Y₄Fe₂InGe₄ (yttrium iron indium germanide) in C2/m by DFT (r2SCAN) -> elastic constant (C11) 167 GPa, elastic constant (C12) 60.7 GPa, elastic constant (C13) 20.6 GPa, elastic constant (C22) 145 GPa, elastic constant (C23) 73.0 GPa, elastic constant (C33) 158 GPa
ZrPd15In4 in P4/mmm by DFT (r2SCAN) -> absorption of a small sphere in water (400 to 700 nm) 14 μm²/μm³, absorption of a small sphere in water (700 to 1350 nm) 4.3 μm²/μm³
copper metaborate in I4̄2d by r²SCAN shifted to the HSE06 gap -> refractive index at long wavelengths 1.77, electronic permittivity 3.12, refractive index at 589 nm 1.80, birefringence at long wavelengths 0.041, birefringence at 589 nm 0.052, Abbe number 32; vs measured: refractive index 1.75 (at 589 nm), size of the birefringence 0.0031 (at 800 nm, 293 K, static birefringence at the 1.55 eV probe energy)
Ba₂SiSe₄ in P2₁/m, Br_Se, 2e site (0.64, 0.25, 0.95) by r²SCAN+rVV10 with HSE06 band edges -> transition level above valence band (+1/0) 1.88 eV, transition level below conduction band (+1/0) 1.37 eV, transition level above valence band (0/-1) 2.02 eV, transition level below conduction band (0/-1) 1.23 eV